We ran r2SCAN+rVV10 on yttrium palladium telluride (Y6PdTe2) (Pnma) (remark: One compound that might be among its lowest competing phases, Y8Te3 (from the Materials Project, space group C2/m, with 44 atoms in its primitive cell), went uncalculated, so the energy above the hull may be too low) and found that its energy above hull is 0.0 meV/atom.
When Co(VO)2(PO4)2 (P2_1/c) is calculated with r2SCAN+U, the bulk over shear modulus is 1.63, the longitudinal sound speed is 6.80 km/s, the transverse sound speed is 3.95 km/s, the mean sound speed is 4.38 km/s, the Debye temperature is 581 K and the minimum lattice thermal conductivity is 1.6 W/(m K).
When BaSrLaBiO6 (P-1) is calculated with r²SCAN, the bulk modulus is 116 GPa.
When magnesium chromium oxide (MgCr2O7) (P2_1) is calculated with r²SCAN, the electron density of states mass is 10 m_e, the effective density of conduction states at 300 K is 8.3e+20 per cm³, the distance to the next conduction band is 0.00 eV, the hole mass is 9.6 m_e, the hole density of states mass is 8.1 m_e and the effective density of valence states at 300 K is 5.8e+20 per cm³.
When Mg2Cd2Hg2Te3S3 (C2) is calculated with GGA-PBEsol, the bulk modulus is 47 GPa.
We ran GGA-PBEsol on SrZn3S4 (P4/mmm) and found that its lowest optical phonon at the zone centre (negative if imaginary) is -162.7 cm⁻¹.
We ran r²SCAN on YSc2MgAu4 intermetallic (R-3m) and found that its absorption of a small sphere in water (400 to 700 nm) is 27 μm²/μm³ and its absorption of a small sphere in water (700 to 1350 nm) is 5.2 μm²/μm³.
When the rhombohedral NaScO2(0001)/cubic SnF3(111) interface is calculated with r2SCAN+rVV10, the work of separation is 1.72 J/m², the shortest distance across is 2.09 Å and the interface dipole is -4.19 eV.